YMgAu₂ (Fm3̄m, #225), pH: 7 by a Pourbaix diagram (r2SCAN, with tabulated energies of ions and oxides) -> energy above the Pourbaix hull at pH = 7 and E = 1.23 V 3.34 eV/atom, fraction of atoms, not counting oxygen and hydrogen, that pass into solution or the gas phase at pH 7 and a potential of 1.23 V 50 %, V(O-containing solid products)/V(parent) at pH 7, E = 1.23 V 0.0
lithium metaperiodate (LiIO₄) (P2₁/c, #14), pH: 7 by a Pourbaix diagram (r2SCAN, with tabulated energies of ions and oxides) -> energy above the Pourbaix hull at pH = 7 and E = 1.23 V 0.26 eV/atom, fraction of atoms, not counting oxygen and hydrogen, that pass into solution or the gas phase at pH 7 and a potential of 1.23 V 100 %, V(O-containing solid products)/V(parent) at pH 7, E = 1.23 V 0.0
Co2PdCl6 (P-3m1), pH: 7 by a Pourbaix diagram (r2SCAN+U, with tabulated energies of ions and oxides) -> energy above the Pourbaix hull at pH = 7 and E = 1.23 V 0.56 eV/atom, fraction of atoms, not counting oxygen and hydrogen, that pass into solution or the gas phase at pH 7 and a potential of 1.23 V 67 %, V(O-containing solid products)/V(parent) at pH 7, E = 1.23 V 0.4
Li₁₈Cu₁₂P₁₃ (R3, #146), pH: 7 by a Pourbaix diagram (r2SCAN, with tabulated energies of ions and oxides) -> energy above the Pourbaix hull at pH = 7 and E = 1.23 V 4.29 eV/atom, fraction of atoms, not counting oxygen and hydrogen, that pass into solution or the gas phase at pH 7 and a potential of 1.23 V 72 %, V(O-containing solid products)/V(parent) at pH 7, E = 1.23 V 0.4